First-principles data

Compound; Space group; Case; Functional; Volume [Å³/atom]; experiment
Na₁₅W₄O₂₀; P1̄; -; r2SCANh; 12.3; -
Ge₂SiF₈; C2/m; -; r2SCAN+rVV10; 14.5; -
beta-GeS2; P21/c; -; r2SCAN+rVV10; 25.8; volume 25.78 Å³/atom (diffraction)
In₃GaP₄; P4̄3m; -; r²SCAN; 24.3; -
SrZnIO₆; P312; -; r²SCAN; 14.0; -
ZnIn₂SiN₄; I4̄2m; -; PBEsol+D3(BJ); 12.4; -
Ag₈Zn₄Al; C2/m; spin-paired calculation; r²SCAN; 16.0; -
CaPd₄Cu₂; I4/mmm; -; r²SCAN; 15.8; -
VPt₆Zn; P4/mmm; -; r²SCAN; 14.7; -
Ta2CAs2; R-3m; -; vdW-DF3-opt2; 15.9; -
Ti3MnC2As2; P3m1; -; r²SCAN; 12.8; -
ZrSnSeS₃; Pmn2₁; -; r2SCAN+rVV10; 24.2; -
HgBa₂CuO₄; P4/mmm; -; r²SCAN; 18.2; -
InAl₃S₄; P6₃mc; -; MACE-MPA-0+D3(BJ) (machine-learned potential); 22.6; -
CsRbAl₂As₂O₇; Imm2; -; r²SCAN; 18.3; -
Zn₀.₂₅Be₀.₇₅SiN₂; Pna2₁; substitutionally disordered alloy; r²SCAN; 8.8; -
RhSnS; P2₁/c; -; PBEsol; 18.3; -
HfNb3Si2C6; P3m1; -; HSE06; 13.1; -
Mg3Hg2S4Se; I-4m2; -; LDA; 23.6; -
InTi₂C; R3m; -; LDA; 14.4; -
Ba₃Zn₂Ge₄; C2/m; -; r²SCAN; 27.5; -
Ti₃Ir₂NiSi₃; P6̄2m; -; optPBE-vdW; 14.2; -
CsTbS2; R-3m; -; SevenNet-l3i5 (machine-learned potential); 29.7; -
InAl₄Sb₂P₃; Cm; -; SevenNet-l3i5 (machine-learned potential); 25.4; -
GaOF; Fddd; -; r²SCAN; 9.8; -
Au₀.₂₅₄Pd₀.₇₄₆; Fm3̄m; substitutionally disordered alloy; r²SCAN; 15.6; -
Zr₂CoPtCu₂Ga₂; P4̄m2; -; r²SCAN; 15.0; -
CB₄Cl₆O; R3m; 1.5 GPa; HSE06+D3(BJ); 19.3; CB4Cl6O (R3m) at ambient pressure: volume 22.69 Å³/atom (292 K, diffraction)
ZnS₂O₆F₂; P3̄; -; r2SCAN+rVV10; 12.8; -
Rb2IrBr5; P4/mmm; -; PBEsol; 33.5; -
TaW₄; I4/m; -; PBEsol; 16.0; -
IrRh₅Al₈; P2/m; (001) biaxial strain, ε = +1.5%; PBEsol; 14.9; -